Simulation summary

r2SCAN + spin-orbit coupling predicts that FeCo₇ (P4/mmm, tetragonal) has an anisotropy constant K of -0.49 MJ/m³, an anisotropy energy E_ani of -0.033 meV per magnetic atom and a spin-only saturation magnetization μ₀M_s of 2.07 T.
r2SCAN + spin-orbit coupling predicts that BaMn₃Ge₂ (P6₃/mmc, hexagonal) has an anisotropy constant K of 0.80 MJ/m³, an anisotropy energy E_ani of 0.21 meV per magnetic atom, a magnetic anisotropy field H_K of 6.2 T, a κ (magnetic hardness) of 3.08, a theoretical (BH)_max of 21 kJ/m³ and a spin-only saturation magnetization μ₀M_s of 0.33 T.
r2SCAN + spin-orbit coupling gives NbFeRuZn (I4̄m2, tetragonal) an anisotropy constant K of -1.02 MJ/m³ and an anisotropy energy E_ani of -0.36 meV per magnetic atom.
r2SCAN + spin-orbit coupling predicts that Sc₄Co₂NiGa (R3̄m, rhombohedral) has an anisotropy constant K of 0.026 MJ/m³, an anisotropy energy E_ani of 0.0072 meV per magnetic atom and a spin-only saturation magnetization μ₀M_s of 0.16 T.
r2SCAN + spin-orbit coupling predicts that NiMnTe₄ (P2/m, monoclinic) has an anisotropy constant K of 1.40 MJ/m³, an anisotropy energy E_ani of 1.3 meV per magnetic atom, a magnetic anisotropy field H_K of 13 T, a κ (magnetic hardness) of 4.96, a theoretical (BH)_max of 14 kJ/m³ and a spin-only saturation magnetization μ₀M_s of 0.27 T.
Experiment gives Fe3Sn2 (R-3m) a net moment of 1.26 μB/atom (roughly, at 5 K, by magnetometry, on a single crystal). r2SCAN + spin-orbit coupling gives Fe₃Sn₂ (Pnma, orthorhombic) an anisotropy constant K of 0.80 MJ/m³, an anisotropy energy E_ani of 0.14 meV per magnetic atom, a magnetic anisotropy field H_K of 1.9 T, a κ (magnetic hardness) of 0.93, a theoretical (BH)_max of 232 kJ/m³ and a spin-only saturation magnetization μ₀M_s of 1.08 T.
r2SCAN + spin-orbit coupling gives La₂Mn₂GeSi (P4mm, tetragonal) an anisotropy constant K of 0.60 MJ/m³ and an anisotropy energy E_ani of 0.25 meV per magnetic atom.
r2SCAN + spin-orbit coupling gives NaMnGe₂O₆ (C2/c, monoclinic) an anisotropy constant K of 1.00 MJ/m³, an anisotropy energy E_ani of 0.73 meV per magnetic atom, a magnetic anisotropy field H_K of 6.3 T, a κ (magnetic hardness) of 2.80, a theoretical (BH)_max of 32 kJ/m³ and a spin-only saturation magnetization μ₀M_s of 0.40 T.
r2SCAN + spin-orbit coupling gives Li₂CrTi₂S₆ (C2/m, monoclinic) an anisotropy constant K of 0.0099 MJ/m³ and an anisotropy energy E_ani of 0.012 meV per magnetic atom.
r2SCAN + spin-orbit coupling predicts that MnInO₃ (P1̄, triclinic) has an anisotropy constant K of 1.83 MJ/m³ and an anisotropy energy E_ani of 0.66 meV per magnetic atom.
r2SCAN + spin-orbit coupling gives Y₂FeIn₈ (P4/mmm, tetragonal) an anisotropy constant K of -0.58 MJ/m³ and an anisotropy energy E_ani of -0.94 meV per magnetic atom.
r2SCAN + spin-orbit coupling predicts that MnAu₄Al (C2/m, monoclinic) has an anisotropy constant K of 0.44 MJ/m³ and an anisotropy energy E_ani of 0.27 meV per magnetic atom.
r2SCAN + spin-orbit coupling predicts that Co₂Rh₅Ir₃ (C2/m, monoclinic) has an anisotropy constant K of 1.22 MJ/m³ and an anisotropy energy E_ani of 0.51 meV per magnetic atom.
r2SCAN + spin-orbit coupling predicts that AgZnFeF₆ (P3̄1c, trigonal) has an anisotropy constant K of 0.017 MJ/m³ and an anisotropy energy E_ani of 0.013 meV per magnetic atom.
r2SCAN + spin-orbit coupling gives Mn₅Si (Cmmm, orthorhombic) an anisotropy constant K of 0.029 MJ/m³, an anisotropy energy E_ani of 0.0029 meV per magnetic atom and a spin-only saturation magnetization μ₀M_s of 0.30 T.
r2SCAN + spin-orbit coupling predicts that BiVO(PO₄) (P1̄, triclinic) has an anisotropy constant K of 0.23 MJ/m³ and an anisotropy energy E_ani of 0.14 meV per magnetic atom.
r2SCAN + spin-orbit coupling predicts that Cr2FeNi9 (P4/mmm) has an anisotropy constant K of -0.26 MJ/m³, an anisotropy energy E_ani of -0.027 meV per magnetic atom and a spin-only saturation magnetization μ₀M_s of 1.17 T.
r2SCAN + spin-orbit coupling predicts that Cd₄MnSe₅ (I4̄, tetragonal) has an anisotropy constant K of 0.011 MJ/m³ and an anisotropy energy E_ani of 0.019 meV per magnetic atom.
r2SCAN + spin-orbit coupling predicts that Rb₂ScV₃F₁₂ (R3̄m, rhombohedral) has an anisotropy constant K of -0.23 MJ/m³, an anisotropy energy E_ani of -0.14 meV per magnetic atom and a spin-only saturation magnetization μ₀M_s of 0.32 T.
r2SCAN + spin-orbit coupling gives Fe₂Pd₆Au (C2/m, monoclinic) an anisotropy constant K of 0.21 MJ/m³, an anisotropy energy E_ani of 0.086 meV per magnetic atom, a magnetic anisotropy field H_K of 0.70 T, a κ (magnetic hardness) of 0.69, a theoretical (BH)_max of 109 kJ/m³ and a spin-only saturation magnetization μ₀M_s of 0.74 T.
r2SCAN + spin-orbit coupling gives CdRhF₆ (R3̄, rhombohedral) an anisotropy constant K of -7.78 MJ/m³, an anisotropy energy E_ani of -5.3 meV per magnetic atom and a spin-only saturation magnetization μ₀M_s of 0.11 T.
r2SCAN + spin-orbit coupling gives FeCoPd3 (P21/m) an anisotropy constant K of 0.93 MJ/m³, an anisotropy energy E_ani of 0.20 meV per magnetic atom, a magnetic anisotropy field H_K of 2.2 T, a κ (magnetic hardness) of 1.03, a theoretical (BH)_max of 218 kJ/m³ and a spin-only saturation magnetization μ₀M_s of 1.05 T.
r2SCAN + spin-orbit coupling predicts that V₂CrGa (Ama2, orthorhombic) has an anisotropy constant K of 0.14 MJ/m³, an anisotropy energy E_ani of 0.016 meV per magnetic atom and a spin-only saturation magnetization μ₀M_s of 0.11 T.
r2SCAN + spin-orbit coupling gives TiVBi (I4/mmm) an anisotropy constant K of 1.34 MJ/m³ and an anisotropy energy E_ani of 0.54 meV per magnetic atom.